First-principles data

## cubic lead diselenide in Pa-3, (110) face, film thickness 7.6 Å
GGA-PBEsol results
mean nearest-neighbour distance: 2.542 Å
slab thickness between the outermost nuclei: 6.414 Å
shortest nearest-neighbor distance: 2.319 Å

## orthorhombic Mn<sub>3</sub>Co<sub>2</sub>RhAs<sub>3</sub> in Amm2
r²SCAN results
4s orbital population per As atom (occupied states): 1.6
occupied As 4s band center relative to the Fermi level: -12.70 eV
4p orbital population per As atom (occupied states): 3.9
occupied As 4p band center relative to the Fermi level: -5.04 eV

## tetragonal CuAuAl<sub>2</sub>S<sub>4</sub> in I-42m
r²SCAN results
occupied S 3p band center relative to the valence band maximum: -4.35 eV

## Ni2RhPd in I4/mmm
r²SCAN results
Re(ε) at 633 nm: -20
imaginary part of the dielectric constant at a wavelength of 633 nm: 26

## Ag2O3 in Fdd2
r2SCAN+rVV10 results
E<sub>form</sub>: -0.09 eV/atom
experiment: formation enthalpy = 34 kJ/mol

## Ra2CuCl6 in P21/c
r2SCAN+U+rVV10 results
3d orbital population per Cu atom (occupied states): 9.3
occupied Cu 3d band center relative to the valence band maximum: -3.26 eV
3p orbital population per Cl atom (occupied states): 5.7
occupied Cl 3p band center relative to the valence band maximum: -1.51 eV

## fresnoite (Ba<sub>2</sub>TiSi<sub>2</sub>O<sub>8</sub>), O-site vacancy (V<sub>O</sub>), 2a site at x = 0, y = 0, z = 0.78, growth conditions giving the lowest defect formation energy
r2SCAN with HSE06 band edges results
remark: further charges may be stable
E<sub>form</sub> (E<sub>F</sub> at midgap): -1.67 eV

## triclinic C<sub>20</sub>H<sub>20</sub>F<sub>6</sub>O<sub>4</sub>PS<sub>12</sub> in P-1, uniaxially strained by +1.5% along [010], zero transverse strain
vdW-DF-cx results
density of states N(E) averaged over approximately E<sub>F</sub> ± 0.4 eV: 0.069 states/eV per atom

## monoclinic RbCu<sub>2</sub>(CN)<sub>3</sub>·H<sub>2</sub>O in P2<sub>1</sub>/c
HSE results
calculated band gap E<sub>g</sub>: 3.68 eV

## cubic Laves phase ScFe<sub>2</sub>
r²SCAN results
mean atomic volume: 14.5 Å3/atom
experiment: volume = 14.53 Å³/atom (diffraction)

## orthorhombic Ba<sub>2</sub>CaCu<sub>4</sub>O<sub>8</sub> in Cmmm
r²SCAN results
Ca quadrupolar coupling magnitude: 1.68 MHz
highest zero-field quadrupole resonance frequency of the Ca nuclei: 0.360 MHz

## triclinic C<sub>24</sub>H<sub>32</sub>CuN<sub>4</sub>O<sub>6</sub> in P-1, (011) face, 2 H (out of C<sub>2</sub>H<sub>3</sub>) termination above O, H (out of 3 H), 2 H (out of 3 H), 2 H, C, N, C<sub>2</sub>H (out of C<sub>2</sub>H<sub>3</sub>) and 2 C, from the bulk band edges
r2SCAN+rVV10 results
CBM depth below vacuum: 2.78 eV

## LaTc2Al2B in P4/mmm
r²SCAN results
unscreened Drude ħω_p: 3.26 eV
unscreened plasma energy (minimum over polarisation directions): 3.18 eV
ħω of the lowest plasmon: 15.57 eV
−ε′/ε″ (633 nm): 0.25
solar absorptance at zero transmittance: 47 %
visible light transmittance of a 10 nm film: 41 %

## fcc Al(100)/monoclinic TiO(20-1) interface
r2SCAN+rVV10 results
ideal work of separation (W<sub>sep</sub>): 1.85 J m-2
shortest interatomic distance across the interface: 2.43 Å
contact potential V<sub>c</sub>: 1.53 eV

## orthorhombic PtAg<sub>5</sub> in Cmmm
EAM (force field) results
lowest ω<sub>opt</sub>(Γ) (< 0 if imaginary): 86.75 1/cm

## orthorhombic CsEu(BH<sub>4</sub>)<sub>3</sub> in P2<sub>1</sub>2<sub>1</sub>2
HSE results
calculated band gap E<sub>g</sub>: 3.40 eV